Simulation summary

r²SCAN+rVV10 predicts that triclinic C24H26N4Ni2O16 (P-1, No. 2) has a bulk modulus K of 20 GPa.

r²SCAN+rVV10 predicts that triclinic C11H6AgNO4 (P-1, No. 2) has a bulk modulus K of 22 GPa.

r2SCAN meta-GGA gives cubic europium titanate (Pm-3m, No. 221) a bulk modulus K of 196 GPa. Experiment gives EuTiO3 (Pm-3m) a bulk modulus of 180.9 GPa (cubic perovskite, powder, 300 K, high-pressure x-ray diffraction).

PET-OMAD-S (machine-learned potential) gives ZnSnPAs (R3m) a bulk modulus K of 59 GPa.

r²SCAN+U predicts that cubic Y3Ni3Fe2O12 (Ia-3d, No. 230) has a bulk modulus K of 167 GPa.

r2SCAN meta-GGA predicts that trigonal V10Ge6C (P-31m, No. 162) has a bulk modulus K of 171 GPa.

GGA-PBEsol gives Ti6MoWCo4 (I4/mmm) a bulk modulus K of 191 GPa.

PET-OMat-S (machine-learned potential) gives chalcopyrite copper gallium sulfide (I-42d, No. 122) a bulk modulus K of 75 GPa. As measured, it has a bulk modulus of 94 GPa (chalcopyrite).